DFT results

Gd2SnI2 (#164) was studied in HSE06, where its calculated E_gap equals 0.22 eV.
B1 LiH(100) grown on cubic GaP(110) was studied in r2SCAN+rVV10 with HSE06 band edges, where its ΔEv (LiH relative to GaP) equals -1.10 eV and its ΔEc (LiH relative to GaP) equals 0.653 eV.
Within r2SCAN+rVV10, Cu2SeO6 (#2) is found to have a calculated E_gap of 0.12 eV.
Within r2SCAN+rVV10, Fe(110) on SrMoO4(112) (scheelite structure) (remark: this method failed a lab check: a work of adhesion's change between two substrates) is found to have a work of separation (WoS) of 1.11 J m⁻², a W_adh (upper limit 2 × metal surface energy) of 1.11 J m⁻² and a Young–Dupré contact angle of 128 °.
Within r2SCAN+rVV10, a hexagonal TaSi2(10-10)/hexagonal MnSb(10-10) stack is found to have a work of interfacial separation of 2.03 J m⁻², a shortest interatomic distance across the interface of 2.46 Å and a ΔΦ (TaSi2 relative to MnSb) of -0.89 eV.
MgMoRh6 (#123) was studied in r2SCAN, where its ε″ (interband, 3 eV) equals 23 and its ε″ (interband, 5 eV) equals 6.0.
CdZrBr6 (#163) was studied in r2SCAN+rVV10, where its cell volume per atom equals 31.0 Å³/atom.
hexagonal InGaO3(11-20) grown on loellingite FeAs2(101) was studied in r2SCAN+rVV10 with HSE06 band edges, where its ΔEv (InGaO3 relative to FeAs2) equals -2.73 eV and its ΔEc (InGaO3 relative to FeAs2) equals -0.761 eV.
Within SevenNet-0 (machine-learned potential), PtAuAgIn (#131) (remark: without LO-TO splitting) is found to have an ω_max(Γ) of 140 cm-1.
AgAu5Al2 (#71) was studied in r2SCAN, where its unscreened plasma frequency equals 6.99 eV, its Fermi velocity vF (rms) equals 10.9 ×10⁵ m/s, its bulk resistivity × electron mean free path equals 11.5 ×10⁻¹⁶ Ω m², its smallest intraband plasma frequency equals 6.49 eV, its ħω_p (max) equals 7.39 eV and its resistivity–mean free path product along the best axis equals 10.5 ×10⁻¹⁶ Ω m².
Ba3PAt2 (#12) was studied in r2SCAN+rVV10, where its electric field gradient (EFG) Vzz at phosphorus nuclei equals 0.39 ×10²¹ V/m² and its phosphorus electric field gradient (EFG) asymmetry parameter equals 0.10.
Within r2SCAN+rVV10, C13H10NO2P (C2) is found to have an electric field gradient (EFG) Vzz at phosphorus nuclei of 4.85 ×10²¹ V/m², a phosphorus electric field gradient (EFG) asymmetry parameter of 0.13, an electric field gradient (EFG) Vzz at nitrogen nuclei of -6.15 ×10²¹ V/m², a nitrogen electric field gradient (EFG) asymmetry parameter of 0.36, an absolute value of the nuclear quadrupole coupling constant of nitrogen of 3.04 MHz and a frequency of the uppermost N NQR line of 2.55 MHz.
Within HSE06, Cs2TeS2 (#36) is found to have a calculated E_gap of 2.10 eV.
Within r2SCAN+U shifted to the HSE06 gap, MnF4 (#109) is found to have a n(0) of 1.75, an optical permittivity ε_opt of 3.06, a n at 589 nm of 1.79, a zero-frequency electronic birefringence Δn(0) of 0.022, a Δn at 589 nm of 0.028 and an Abbe number (νd) of 27.
Within HSE06, a neutral P monovacancy (V_P) (site 4 of 7) in InGaAl5P7 (#160) (42-atom simulation cell) is found to have a calculated highest occupied to lowest unoccupied eigenvalue gap of 0.000 eV and a largest local magnetic moment (spin contribution) of 0.094 μB.
Within r2SCAN, monoclinic Mg2B2O5 is found to have a cell volume per atom of 9.5 Å³/atom. As measured, Mg2B2O5 (P21/c) has a volume of 9.51 Å³/atom (diffraction).
Within r2SCAN, VWB2 (#26) is found to have a K0 of 327 GPa.
Within r2SCAN, CuZn2InSe4 (I-42m) is found to have a CBM effective mass of 0.10 m_e.
Mg3Mn2Ga (#227) was studied in r2SCAN, where its absolute value of the nuclear quadrupole coupling constant of manganese equals 27.3 MHz, its frequency of the uppermost Mn NQR line equals 8.11 MHz, its electric field gradient (EFG) Vzz at gallium nuclei equals -10.3 ×10²¹ V/m², its gallium electric field gradient (EFG) asymmetry parameter equals 0.08, its absolute value of the nuclear quadrupole coupling constant of gallium equals 42.4 MHz and its frequency of the uppermost Ga NQR line equals 21.2 MHz.
Na2Fe(AsO4)(CO3) (#11) was studied in r2SCAN+U, where its electric field gradient (EFG) Vzz at carbon nuclei equals 3.01 ×10²¹ V/m², its carbon electric field gradient (EFG) asymmetry parameter equals 0.34, its electric field gradient (EFG) Vzz at arsenic nuclei equals -3.14 ×10²¹ V/m², its arsenic electric field gradient (EFG) asymmetry parameter equals 0.51, its absolute value of the nuclear quadrupole coupling constant of arsenic equals 23.6 MHz and its frequency of the uppermost As NQR line equals 12.3 MHz.
Electrons in Ca3Ti2O7 (Cmc21) was studied in HSE06 with spin–orbit coupling, where its Seebeck coefficient α for a doping density of 1e+18/cm³ at 600 K equals -644 uV/K, its Seebeck coefficient α for a doping density of 1e+19/cm³ at 600 K equals -446 uV/K, its Seebeck coefficient α for a doping density of 1e+20/cm³ at 600 K equals -249 uV/K and its Seebeck coefficient α for a doping density of 1e+21/cm³ at 600 K equals -69 uV/K.
Mg2CrN3 (Cmc21) (at 600 K) was studied in r2SCAN, where its cubic force at classical thermal amplitudes (% of harmonic) equals 22, its percentage contribution of four-phonon processes to the scattering of heat-carrying phonons equals 13 and its tunnelling contribution as a percentage of thermal conductivity equals 5.
Within r2SCAN, La5Ga4 (C2/m) is found to have an ε″ (interband, 3 eV) of 8.5 and an ε″ (interband, 5 eV) of 9.2.
K2HgHCl5 (#36) was studied in r2SCAN+rVV10, where its mean K Bader volume equals 20.3 Å^3, its mean Hg Bader volume equals 21.3 Å^3, its mean H Bader volume equals 2.8 Å^3 and its mean Cl Bader volume equals 32.0 Å^3.
Within HSE06+D3, Bi7O5F11 (#5) is found to have a calculated Eg (direct) of 5.37 eV. When Bi7O5F11 (C2) is measured, the band gap is 4.05 eV (UV-vis diffuse reflectance).
Within r2SCAN+U, cubic Cr3B7O13I boracite is found to have a cell volume per atom of 9.4 Å³/atom. When it is measured, the volume is 9.49 Å³/atom (diffraction).
Ag7In2Ga2 (#12) was studied in r2SCAN, where its mean net atomic charge of Ag from Bader analysis equals -0.13 e, its mean net atomic charge of In from Bader analysis equals 0.30 e and its mean net atomic charge of Ga from Bader analysis equals 0.13 e.
Ni2AgZn9 (#123) was studied in r2SCAN, where its unscreened plasma frequency equals 7.55 eV, its Fermi velocity vF (rms) equals 10.1 ×10⁵ m/s, its bulk resistivity × electron mean free path equals 9.02 ×10⁻¹⁶ Ω m², its smallest intraband plasma frequency equals 7.19 eV, its ħω_p (max) equals 7.72 eV and its resistivity–mean free path product along the best axis equals 8.72 ×10⁻¹⁶ Ω m².
HfZrB3 (#63) was studied in r2SCAN, where its reflectivity for light of wavelength 450 nm equals 48 %, its reflectivity for light of wavelength 550 nm equals 47 %, its reflectivity for light of wavelength 633 nm equals 48 % and its reflectivity for light of wavelength 650 nm equals 48 %.
Within r2SCAN, Zr2FePd9 (#123) is found to have a modulus of rigidity of 84.0 GPa, a Young's modulus of elasticity of 219 GPa, a Poisson's coefficient ν of 0.30, a density ρ of 10.7 g/cm³, a B of 185 GPa and a universal anisotropy of 0.34.
amorphous As42Ge13Te25Se20 was studied in r2SCAN+rVV10 (remark: a learned potential made the glass; its conductivities tend to be high), where its amorphous limit of thermal conductivity (Cahill–Pohl) at room temperature equals 0.29 W/m·K, its Cahill-Pohl minimum thermal conductivity at high temperature equals 0.29 W/m·K, its longitudinal sound velocity vl equals 2.40 km s⁻¹ and its shear wave velocity equals 1.31 km s⁻¹.
Ag5Au (Amm2) was studied in r2SCAN, where its mean Ag Bader volume equals 16.9 Å^3 and its mean Au Bader volume equals 19.5 Å^3.